Calculated properties

1. rhombohedral AgCoS2 (No. 166), electrons as charge carriers: HSE06 + spin-orbit coupling Seebeck coefficient at 300 K (doping 1e+18 per cm³) -558 μV/K, Seebeck coefficient at 300 K (doping 1e+19 per cm³) -361 μV/K, Seebeck coefficient at 300 K (doping 1e+20 per cm³) -176 μV/K, Seebeck coefficient at 300 K (doping 1e+21 per cm³) -60 μV/K
2. CsRbTcI6 (P312): r²SCAN+rVV10 shifted to the HSE06 gap refractive index at long wavelengths 2.04, electronic permittivity 4.17, refractive index at 589 nm 2.45, birefringence at long wavelengths 0.052, birefringence at 589 nm 0.331, onset of direct absorption at 1 per μm 2.21 eV
3. KH(100) covered by NbPd3(001): r²SCAN+rVV10 (remark: this method failed a lab check: work of separation) work of separation 1.43 J/m²
4. rhombohedral CsPrS2 (No. 166), vacancy on the Pr sublattice (V(Pr)): HSE06 (remark: further charges may be stable; 4f levels left out) transition level above valence band (+3/+1) 0.71 eV, transition level below conduction band (+3/+1) 2.29 eV, transition level above valence band (+1/-1) 1.38 eV, transition level below conduction band (+1/-1) 1.62 eV, transition level above valence band (-1/-3) 1.49 eV, transition level below conduction band (-1/-3) 1.52 eV
5. YCo2SiAs (Fmm2): GGA-PBEsol density of states within about 0.4 eV of the Fermi level 0.677 states/eV per atom, spin polarisation near the Fermi level 13.50 %, largest spin moment on one atom 0.373 μB
6. ZrTe3(001) covered by Ta2Te3(20-1): r²SCAN+rVV10 work of separation 0.29 J/m², shortest distance across 3.57 Å, contact potential -0.24 eV
7. trigonal Sc4CBi2N (No. 164): r²SCAN absorption of a small sphere in water (400 to 700 nm) 19 μm²/μm³, absorption of a small sphere in water (700 to 1350 nm) 4.0 μm²/μm³
8. triclinic BaAg2SnTe3Se (No. 1): r²SCAN+rVV10 field gradient Vzz (Ba) 2.21 ×10²¹ V/m², field gradient's asymmetry (Ba) 0.80, quadrupole coupling size (Ba) 12.6 MHz, highest NQR line (Ba) 6.95 MHz, field gradient Vzz (Sn) 2.10 ×10²¹ V/m², field gradient's asymmetry (Sn) 0.69
9. tetragonal HfVAl6 (No. 123): PBEsol+DMFT largest lasting moment of a d shell in the paramagnet 0.274 μB, largest instantaneous moment of a d shell 1.897 μB, mass enhancement of the quasiparticles 1.190
10. fcc In(100) surface: r²SCAN+rVV10 surface energy 0.5 J/m²; vs observed: In (I4/mmm): mean surface energy 0.63 J/m² (generally measured just below the melting point)
11. rhombohedral Cs2LiScCl6 (No. 166), Cl self-interstitial (Cl(i)): r²SCAN+rVV10 with HSE06 band edges transition level above valence band (+1/-1) 2.04 eV, transition level below conduction band (+1/-1) 3.37 eV
12. Tl2PbSb (Pbcm), (130) surface: r²SCAN+rVV10 surface energy 0.4 J/m²
13. CdAlIO6 (P-31c): r²SCAN electron mass (in the ab plane) 0.37 m_e, electron mass (along c) 0.45 m_e
14. monoclinic La2C2S (No. 15): r²SCAN resistivity times mean free path along worst axis 85.8 ×10⁻¹⁶ Ω m²
15. CuNi2IrO6 (R3), at 300 K: r²SCAN+U cubic forces at classical thermal displacements percent of harmonic 16, four phonon percent of heat carrying phonons scattering 5, tunnelling percent of conductivity 2
16. SrAgGaSn2 (I-4m2): r²SCAN plasma frequency 3.31 eV, rms Fermi velocity 6.70 ×10⁵ m/s, resistivity times mean free path 32.5 ×10⁻¹⁶ Ω m², lowest plasma frequency 2.91 eV, highest plasma frequency 3.48 eV, resistivity times mean free path along best axis 29.8 ×10⁻¹⁶ Ω m²
17. K2Ca2(CO3)3 (R3): r²SCAN (remark: signs depend on the cell's orientation) piezoelectric strain coefficient (d11) -15.1 pC/N, piezoelectric strain coefficient (d14) -5.2 pC/N, piezoelectric strain coefficient (d15) 1.6 pC/N, piezoelectric strain coefficient (d22) -3.8 pC/N, piezoelectric strain coefficient (d31) 0.6 pC/N, piezoelectric strain coefficient (d33) -1.7 pC/N
18. monoclinic Rb6AlSb3 (No. 11), electrons as charge carriers: HSE06 + spin-orbit coupling Seebeck coefficient at 900 K (doping 1e+18 per cm³) -461 μV/K, Seebeck coefficient at 900 K (doping 1e+19 per cm³) -284 μV/K, Seebeck coefficient at 900 K (doping 1e+20 per cm³) -137 μV/K
19. monoclinic Ti6ZnGa2 (No. 12): r²SCAN interband ε2 (0.5 eV) 57, interband ε2 (0.75 eV) 45, interband ε2 (1 eV) 32, interband ε2 (1.25 eV) 25, interband ε2 (1.5 eV) 25, interband ε2 (2 eV) 25
20. tetragonal K2TaO3F (No. 107): r²SCAN electron density of states mass 1.5 m_e, effective density of conduction states at 300 K 4.8e+19 per cm³, distance to the next conduction band 1.71 eV, hole mass 1.7 m_e, hole density of states mass 3.6 m_e, effective density of valence states at 300 K 1.7e+20 per cm³
21. tetragonal CaPt2AlSn (No. 129): r²SCAN volume 20 Å³ per atom
22. orthorhombic NbAu (No. 67): r²SCAN shear modulus 31 GPa, Young's modulus 87 GPa
23. tetragonal Ni3Au4 (No. 139): r²SCAN, from the Fermi surface mean plasma frequency 4.97 eV
24. K2Cd2SnTe4 (C2/m): r²SCAN+rVV10 computed band gap 1.1 eV
25. Ga0.6875In0.3125N/GaN heterojunction, strained to ZnO (0001): HSE06 + spin-orbit coupling electron barrier from the first layer into the second 0.746 eV, computed first layer's gap 1.977 eV, computed second layer's gap 3.036 eV
26. hexagonal Pd6Ge2Si (No. 189): GGA-PBEsol formation energy -0.7 eV per atom
27. C2H14B2N2 (P21/c): r²SCAN+rVV10 electron mass (at 20° from [10−1]) 0.78 m_e, electron mass (at 21° from [101]) 1.2 m_e, electron mass (along b) 3.0 m_e
28. monoclinic SrPdSn (No. 14): r²SCAN field gradient Vzz (Sr) -2.97 ×10²¹ V/m², field gradient's asymmetry (Sr) 0.60, quadrupole coupling size (Sr) 21.9 MHz, highest NQR line (Sr) 3.54 MHz, field gradient Vzz (Pd) 11.6 ×10²¹ V/m², field gradient's asymmetry (Pd) 0.46
29. cubic BAs (F-43m): HSE06+D3 computed band gap 1.8 eV; vs observed: band gap 1.82 eV (cubic (zinc blende), single crystal, 300 K, UV-visible absorption)
30. monoclinic Ag2SnTe2 (No. 6): r²SCAN+rVV10 bulk over shear modulus 3.38, longitudinal sound speed 2.50 km/s, transverse sound speed 1.15 km/s, mean sound speed 1.30 km/s, Debye temperature 127 K, minimum lattice thermal conductivity 0.29 W/(m K)
31. triclinic Ba7Ca8Ni(O2)16 (No. 1): r²SCAN bulk modulus 82 GPa
32. amorphous Tm0.8Al0.2O1.09N0.27/GaN heterojunction: r²SCAN with hybrid band edges (remark: a learned potential made the glass; 4f levels left out) hole barrier -0.268 eV